Computed values

When orthorhombic Cu$_2$AsS$_3$ [No. 36] is calculated with r2SCAN, the cell volume per atom is 19.7 Å³ per atom.
We ran r2SCAN on a configurationally random alloy of Ti$_{2.5}$Sc$_{2.5}$Si$_3$ [No. 193] and found that its cell volume per atom is 17.4 Å³ per atom.
When hexagonal ordered Hg$_{0.5}$Zn$_{0.5}$S$_{0.5}$Se$_{0.5}$ [No. 186] is calculated with PBEsol, the cell volume per atom is 23.9 Å³ per atom.
We ran HSE06 on orthorhombic InAl$_2$P$_3$ [No. 71] and found that its cell volume per atom is 17.5 Å³ per atom.
When monoclinic In$_2$AlNAs$_2$ [No. 8] is calculated with PET-OMAD-S (machine-learned potential), the cell volume per atom is 21.3 Å³ per atom.
When tetragonal ordered Ba$_{0.9}$Sr$_{0.1}$TiO$_3$ [No. 75] is calculated with r2SCAN+rVV10, the cell volume per atom is 12.7 Å³ per atom.
We ran PET-OMAD-S (machine-learned potential) on monoclinic ordered La$_4$PtSeTe$_{0.5}$S$_{1.5}$ [No. 12] and found that its cell volume per atom is 26.9 Å³ per atom.
We ran r2SCAN on tetragonal ordered Ba$_{0.25}$Sr$_{0.75}$ClBr [No. 107] and found that its cell volume per atom is 32.3 Å³ per atom.
When tetragonal Ba$_2$SeH$_2$ [No. 139] (under uniaxial strain of +0.8% in the [100] direction) is calculated with r2SCAN, the cell volume per atom is 24.4 Å³ per atom.
When monoclinic TiSeS$_2$ [No. 11] is calculated with rev-vdW-DF2, the cell volume per atom is 19.2 Å³ per atom.
When TiIrRhAl [I-4m2] is calculated with r2SCAN+SOC, the cell volume per atom is 14.1 Å³ per atom.
When TiAg [Pm-3m] is calculated with r2SCAN, the cell volume per atom is 17.5 Å³ per atom. Experimentally, TiAg (P4/mmm) has a volume of 17.17 Å³/atom (diffraction).
We ran r2SCAN+SOC on monoclinic SbTe$_2$Se$_3$ [No. 6] and found that its cell volume per atom is 28.8 Å³ per atom.
We ran optB88-vdW on trigonal SrBi$_2$O$_6$ [No. 162] and found that its cell volume per atom is 16.3 Å³ per atom. Measurements on it find a volume of 15.77 Å³/atom (diffraction).
We ran r2SCAN on tetragonal PtSi$_3$ [No. 127] and found that its cell volume per atom is 15.5 Å³ per atom.
We ran OFR2 on Na3AgCl3Br [Pm-3m] and found that its cell volume per atom is 21.8 Å³ per atom.
When Na7SrMgPd [P4mm] is calculated with r2SCAN, the cell volume per atom is 33.2 Å³ per atom.
We ran r2SCAN+rVV10 on monoclinic Y$_4$SiTe$_2$Se [No. 10] and found that its cell volume per atom is 26.7 Å³ per atom.
When triclinic C$_2$Cl$_{16}$Si$_6$ [No. 2] (pressurized to 3 GPa) is calculated with r2SCAN+D3(BJ)-ATM, the cell volume per atom is 21.2 Å³ per atom.
We ran MACE-MPA-0 (machine-learned potential) on Al2Au2Sn [P3m1] and found that its cell volume per atom is 21.4 Å³ per atom.
We ran PBEsol on triclinic Ca$_2$MnN$_3$ [No. 2] and found that its cell volume per atom is 12.9 Å³ per atom.
We ran r2SCAN on tetragonal Ti$_2$NbZn [No. 123] and found that its cell volume per atom is 16.8 Å³ per atom.
When tetragonal NaLiSrSiO$_4$ [No. 82] is calculated with r2SCAN+D4, the cell volume per atom is 11.8 Å³ per atom.
We ran revTPSS on ZrTaMo2 [Fm-3m] and found that its cell volume per atom is 17.2 Å³ per atom.
When trigonal ordered Ba$_{1.5}$Ca$_{0.5}$GeO$_3$ [No. 164] is calculated with r2SCAN, the cell volume per atom is 17.8 Å³ per atom.
When CrGeVO6 [P42nm] is calculated with r2SCAN+U, the cell volume per atom is 9.7 Å³ per atom.
When rhombohedral Ge$_3$As$_2$Se$_6$ [No. 166] is calculated with r2SCAN+rVV10, the cell volume per atom is 22.4 Å³ per atom.
We ran r2SCAN on orthorhombic PrAsO [No. 44] and found that its cell volume per atom is 21.1 Å³ per atom.
When CaFe2Si2 [I4/mmm] (+1% uniaxial strain along [100]) is calculated with PET-OMat-S (machine-learned potential), the cell volume per atom is 15.5 Å³ per atom.
When tetragonal Sn$_2$GePb [No. 122] (under uniaxial strain of -0.75% in the [001] direction) is calculated with r2SCAN, the cell volume per atom is 33.2 Å³ per atom.
We ran MACE-MPA-0 (machine-learned potential) on orthorhombic TiNiGe [No. 62] and found that its cell volume per atom is 14.1 Å³ per atom.
We ran r2SCAN on orthorhombic TbAgGa$_2$ [No. 63] and found that its cell volume per atom is 19.3 Å³ per atom.